Simulation summary

Q: What does PBEsol give for AgAuO$_2$Pb (C2/c, #15) (remark: without LO-TO splitting)?
A: The ω$_{max}$(Γ) is 529 cm⁻¹.

Task: estimate the r²SCAN result for CdCu$_2$Se$_5$Zn$_2$ (R3m, #160) (remark: without LO-TO splitting).
Answer: ω$_{max}$(Γ) 215 cm⁻¹

Task: estimate the r²SCAN result for Ag$_2$AsInS$_4$ (P1, #1) (remark: without LO-TO splitting).
Answer: ω$_{max}$(Γ) 341 cm⁻¹

Q: What does PBEsol give for Nb3C2As (P63/mmc) (remark: without LO-TO splitting)?
A: The ω$_{max}$(Γ) is 578 cm⁻¹.

Q: What does PBEsol give for YbCd2P2 (P-3m1) (remark: without LO-TO splitting)?
A: The ω$_{max}$(Γ) is 258 cm⁻¹.

Task: estimate the HSE06 result for Mo$_4$Ta (R$\bar{3}$m, #166) (remark: without LO-TO splitting).
Answer: ω$_{max}$(Γ) 257 cm⁻¹

Q: What does PBEsol give for LaY3Pd4O10 (Pm) (+2.4% biaxial strain in the (001) plane, other dimensions held) (remark: without LO-TO splitting)?
A: The ω$_{max}$(Γ) is 561 cm⁻¹.

Task: estimate the PBEsol result for Mg₄SSeTe₂ (P3m1) (remark: without LO-TO splitting).
Answer: ω$_{max}$(Γ) 362 cm⁻¹

Q: What does rigid-ion Morse (force field) give for BaFe$_2$O$_6$Sr$_2$ (I4/mmm, #139) (remark: not the ground state; without LO-TO splitting)?
A: The ω$_{max}$(Γ) is 634 cm⁻¹.

Q: What does r²SCANh give for BLiMgN$_2$ (I$\bar{4}$m2, #119) (remark: without LO-TO splitting)?
A: The ω$_{max}$(Γ) is 1745 cm⁻¹.

Task: estimate the r²SCAN result for Ba2Cu2US5 (C2/m) (remark: without LO-TO splitting).
Answer: ω$_{max}$(Γ) 337 cm⁻¹

Q: What does PBEsol give for WPt5 (P-62m) (+2% uniaxial strain along [1-100]) (remark: without LO-TO splitting)?
A: The ω$_{max}$(Γ) is 189 cm⁻¹.

Task: estimate the LDA result for MgYIr4 (F-43m) (remark: without LO-TO splitting).
Answer: ω$_{max}$(Γ) 264 cm⁻¹

Task: estimate the Stillinger-Weber (force field) result for CdHgTe$_4$Zn$_2$ (Cm, #8) (ε = +2% along [100], all other strain components zero) (remark: without LO-TO splitting).
Answer: ω$_{max}$(Γ) 262 cm⁻¹

Task: estimate the r²SCAN result for Bi$_2$O$_8$TaY (Cmmm, #65) (remark: has imaginary modes; without LO-TO splitting).
Answer: ω$_{max}$(Γ) 735 cm⁻¹

Q: What does PBEsol give for NbO$_6$Pb$_2$Ti (P4/mmm, #123) ((001) biaxial strain, ε$_∥$ = +2%, ε$_⊥$ = 0) (remark: without LO-TO splitting)?
A: The ω$_{max}$(Γ) is 616 cm⁻¹.

Q: What does r²SCAN+rVV10 give for SSnTe (C2/m, #12) (+1.6% equibiaxial strain in (100)) (remark: without LO-TO splitting)?
A: The ω$_{max}$(Γ) is 276 cm⁻¹.

Q: What does r²SCAN+D3(BJ) give for Ag2Bi2O2SSe (P4mm) (remark: without LO-TO splitting)?
A: The ω$_{max}$(Γ) is 435 cm⁻¹.

Task: estimate the r²SCAN result for beta-silver orthovanadate (remark: has imaginary modes; without LO-TO splitting).
Answer: ω$_{max}$(Γ) 795 cm⁻¹
In experiments on Ag3VO4 (C2/c), the highest zone-centre phonon is 822 cm⁻¹ (powder, 295 K, Raman spectroscopy).

Task: estimate the PET-MAD-S 1.6 (machine-learned potential) result for MoN$_2$Zr (Pnma, #62) (remark: without LO-TO splitting).
Answer: ω$_{max}$(Γ) 660 cm⁻¹

Q: What does PET-OMAD-S (machine-learned potential) give for AuInZr (P6$_3$/mmc, #194) (remark: without LO-TO splitting)?
A: The ω$_{max}$(Γ) is 180 cm⁻¹.

Task: estimate the PBEsol result for aluminium orthovanadate (AlVO$_4$) (P2/c, #13) (at 3 GPa) (remark: without LO-TO splitting).
Answer: ω$_{max}$(Γ) 848 cm⁻¹

Task: estimate the PBEsol result for Au3Pd2 (Immm) (remark: without LO-TO splitting).
Answer: ω$_{max}$(Γ) 181 cm⁻¹

Task: estimate the r²SCAN result for ClNaO$_6$Ra$_2$ (Fm$\bar{3}$m, #225) (remark: without LO-TO splitting).
Answer: ω$_{max}$(Γ) 636 cm⁻¹

Task: estimate the r²SCAN result for Ca$_2$LuO$_6$Ru (P2$_1$/c, #14) (remark: without LO-TO splitting).
Answer: ω$_{max}$(Γ) 742 cm⁻¹

Task: estimate the SevenNet-l3i5+D3(BJ) (machine-learned potential) result for AsFO (P$\bar{1}$, #2) (remark: without LO-TO splitting).
Answer: ω$_{max}$(Γ) 678 cm⁻¹

Task: estimate the PET-OMat-S (machine-learned potential) result for γ′-Co$_3$Ti ((110) biaxial strain, ε$_∥$ = +2.4%, ε$_⊥$ = 0) (remark: without LO-TO splitting).
Answer: ω$_{max}$(Γ) 259 cm⁻¹

Q: What does r²SCAN+rVV10 give for MoS$_4$W (P$\bar{6}$m2, #187) (remark: without LO-TO splitting)?
A: The ω$_{max}$(Γ) is 472 cm⁻¹.

Q: What does HSE06 give for CuNi$_7$ (Fm$\bar{3}$m, #225) (remark: without LO-TO splitting)?
A: The ω$_{max}$(Γ) is 290 cm⁻¹.

Q: What does r²SCAN+D3(BJ) give for diantimony trisulfide (Sb$_2$S$_3$) (R$\bar{3}$m, #166) (remark: without LO-TO splitting)?
A: The ω$_{max}$(Γ) is 293 cm⁻¹.

Q: What does r²SCAN give for garnet-type Ca$_3$O$_{12}$Te$_2$Zn$_3$ (remark: without LO-TO splitting)?
A: The ω$_{max}$(Γ) is 757 cm⁻¹.

Task: estimate the MACE-MPA-0 (machine-learned potential) result for YNi2Cu4 (I4/mmm) (remark: without LO-TO splitting).
Answer: ω$_{max}$(Γ) 240 cm⁻¹